| Compound | Space group | System | Theory | Result | experiment |
|---|---|---|---|---|---|
| tetragonal Nb5BaO8 | P4/m | - | DFT (r2SCAN) | magnetic moment 0.00 μB per atom | - |
| B2AsSb | R3m | +3% uniaxial strain along [0001] | DFT-LDA | hole mass (harmonic mean over directions) 0.242 m_e; energy relative to the unstrained cell 11.95 meV/atom; uniaxial stress, positive in tension 8.144 GPa | - |
| cubic TiTa (110) surface | Pm-3m | t_film = 11.6 Å | EAM (force field) | surface energy 1.69 J/m² | - |
| Au3In2Sn4 | P3m1 | - | DFT (r2SCAN) | magnetic moment 0.00 μB per atom | - |
| monoclinic Al4Co5Mg | C2/m | - | DFT (r2SCAN) | volume 11.6 Å³ per atom | - |
| monoclinic InHg2KO4 | P2/m | - | DFT (r2SCAN) | magnetic moment 0.00 μB per atom | - |
| cubic Na | Im-3m | under 4 GPa | DFT-LDA | theoretical band gap 0.00 eV | Na (bcc, Im-3m) at ambient pressure: band gap = 0 eV (a metal, no gap) |
| orthorhombic HfErC4 | Pmmm | - | PET-OMat-S (machine-learned potential) | lowest optical phonon at the zone centre (negative if imaginary) -132.2 cm⁻¹ | - |
| LiAlF4 | P21/c | - | r2SCAN+rVV10 | density 3.19 g/cm³; energy above competing phases 6 meV/atom; cohesive energy 5.16 eV/atom | - |
| orthorhombic FeVTi2As2 | Immm | - | DFT (r2SCAN) | largest atomic moment 2.37 μB; magnetisation 0.00 T; size of the spin polarisation at Fermi level 0.0 %; lead of parallel spins over the best other order -27.2 meV per magnetic atom | - |
| tetragonal NbN | I41md | - | DFT (PBEsol) | elastic constant C33 654.4 GPa; elastic constant C44 227.8 GPa; Poisson's ratio (Hill average) 0.204; longitudinal speed of sound in a polycrystal 8.981 km/s; transverse speed of sound in a polycrystal 5.475 km/s; elastic Debye temperature 818.3 K | NbN (hexagonal epsilon-NbN, P63/mmc): Poisson's ratio = 0.272 (ceramic, 300 K, ultrasonic interferometry), longitudinal speed of sound = 8.77 km/s (ceramic, 300 K, ultrasonic interferometry), transverse speed of sound = 4.91 km/s (ceramic, 300 K, ultrasonic interferometry); NbN (phase not stated): Debye temperature = 309 K |
| BaLaCuO2(BO3) | P4bm | - | DFT (r2SCAN) | largest atomic moment 0.51 μB; magnetisation 0.00 T | - |
| tetragonal Mn2BeCs2Te4 | P42/nnm | - | r2SCAN+rVV10 | largest altermagnetic splitting 0.66 eV; mean altermagnetic splitting 0.078 eV; lead of the best altermagnetic order over the best other 0.7 meV per magnetic atom | - |
| tetragonal ordered Zr0.5Ti2.5Te | P-4m2 | - | DFT (PBE) | formation energy -0.31 eV per atom | - |
| hexagonal BN | P-6m2 | two-dimensional (2D) nanosheet, 2 ML | optB86b-vdW | cleavage energy 0.45 J/m² | - |
| rhombohedral AlBNP | R3m | [1-100]–[0001] shear strain: +3% | PBE+D3 | energy relative to the unstrained cell 2.765 meV/atom; shear stress 2.544 GPa | - |